{"formula": "Cu3(AsO4)2", "sg": "P-1", "xc": "DFT-r2SCAN", "net moment [μB/atom]": 0.00}
{"formula": "Gd2Ga3Ge", "sg": "P-6m2, #187", "xc": "DFT-r2SCAN", "largest atomic moment [μB]": 7.16, "magnetisation [T]": 0.00, "size of the spin polarisation at Fermi level [%]": 0.0, "lead of parallel spins over the best other order [meV per magnetic atom]": -14}
{"formula": "Rh", "sg": "Fm-3m", "experiment": "Poisson's ratio 0.27, longitudinal speed of sound 6 km/s (polycrystal), transverse speed of sound 3470 m/s, Debye temperature 480 K (0 K)", "xc": "DFT-PBEsol", "Poisson's ratio (Hill average)": 0.254, "longitudinal speed of sound in a polycrystal [km/s]": 6.463, "transverse speed of sound in a polycrystal [km/s]": 3.710, "elastic Debye temperature [K]": 515.2}
{"formula": "Ba4SnS5", "sg": "I4/mmm, #139", "xc": "DFT-HSE06", "calculated band gap [eV]": 1.49}
{"formula": "MnNi3P2", "sg": "Pn-3m, #224", "xc": "DFT-r2SCAN", "net moment [μB/atom]": 0.00}
{"formula": "Co2AlSi2", "sg": "P3m1, #156", "xc": "DFT-r2SCAN", "density [g/cm³]": 5.55, "energy above competing phases [meV/atom]": -24, "cohesive energy [eV/atom]": 4.96, "states at Fermi level [per eV per atom]": 0.27}
{"formula": "Li2MnSiO4", "sg": "P21, #4", "experiment": "Li2MnSiO4 (Pmn21): volume 10.52 Å³/atom (295 K, diffraction)", "xc": "r2SCAN+U", "volume [Å³/atom]": 10.7}
{"formula": "BaNd2FeO5", "sg": "I4/mcm, #140", "xc": "r2SCAN+U", "volume [Å³/atom]": 14.9}
{"formula": "ordered ZnS0.5Se0.5", "sg": "P-4m2, #115", "case": "+4.5% isotropic strain within the (001) plane", "xc": "GW (G₀W₀@PBE)", "calculated band gap [eV]": 2.35}
{"formula": "Hf4NbC5", "sg": "I4/mmm", "xc": "DFT-r2SCAN", "calculated band gap [eV]": 0.00}
{"formula": "defect chalcopyrite CdAl2S4", "sg": "I-4", "experiment": "band gap 4.2 eV (tetragonal, approximate)", "xc": "an optimally tuned hybrid with spin-orbit coupling", "calculated band gap [eV]": 4.85}
{"formula": "SrFe3O6", "sg": "C2/m, #12", "xc": "DFT-r2SCAN", "largest atomic moment [μB]": 3.81, "lead of parallel spins over the best other order [meV per magnetic atom]": -55}
{"formula": "TiAlCu2", "sg": "P4mm, #99", "xc": "DFT-PBEsol", "phonon-limited resistivity at 300 K [μΩ cm]": 23.2}
{"formula": "face-centered cubic Hf", "experiment": "Hf (phase not stated): Debye temperature 252 K (low temperature limit)", "xc": "DFT-PBEsol", "elastic Debye temperature [K]": 223.8}
{"formula": "chalcopyrite In0.5Al0.5As", "xc": "r2SCAN, of the electrons alone, at long wavelengths", "birefringence": 0.037, "refractive index": 3.130}
{"formula": "TlTe", "sg": "R3m", "xc": "vdW-DF-cx", "exfoliation energy [meV/Å²]": 21.4}
{"formula": "TaW2", "sg": "P-3m1", "xc": "DFT-r2SCAN", "energy of formation [eV/atom]": -0.08}
{"formula": "BrF3", "sg": "Cmc21, #36", "xc": "an independent-particle absorption spectrum (r2SCAN, shifted to HSE06's gap)", "birefringence at 589 nm": 0.529, "refractive index at 589 nm": 1.74, "calculated height of the onset of absorption above the band gap [eV]": 0.61}
{"formula": "Nd3AgSiS7", "sg": "P63, #173", "xc": "r2SCAN+rVV10", "remark": "4f moments left out", "net moment [μB/atom]": 0.00}
{"formula": "LaIrGe", "sg": "P4/nmm, #129", "case": "(001) surface plane", "xc": "DFT-r2SCAN", "work function [eV]": 2.23}
{"formula": "B1 ZrC", "experiment": "volume 12.98 Å³/atom (298 K, diffraction)", "xc": "PET-MAD-S 1.6 (machine-learned potential)", "volume [Å³/atom]": 13.2}
{"formula": "defect chalcopyrite ZnGa2S4", "sg": "I-4, #82", "xc": "DFT-r2SCAN", "volume [Å³/atom]": 20.9}
{"formula": "PtPb3Bi", "sg": "P42/mnm", "xc": "r2SCAN+rVV10", "top edge of the filled d states [eV]": -1.69}
{"formula": "ordered Cd0.5Hg0.5S", "sg": "P3m1, #156", "case": "+0.75% isotropic strain within the (0001) plane", "xc": "DFT-PBEsol", "calculated smallest direct gap [eV]": 0.157}